| crystal | space group | theory | volume [A^3/atom] | experiment |
|---|---|---|---|---|
| BaLa2Ga2As4 | P21/c | r²SCAN | 27.9 | - |
| Na2SO4-II | - | r²SCAN | 12.3 | Na2SO4 (Cmcm): volume = 12.57 Å³/atom (diffraction) |
| ReBa2RbO6 | P21/c | r²SCAN | 16.6 | - |
| Ni2TaMg | P4/mmm | GGA-PBEsol | 14.6 | - |